Electron affinity
- Ba: 0.14 eV
- La: 0.56 eV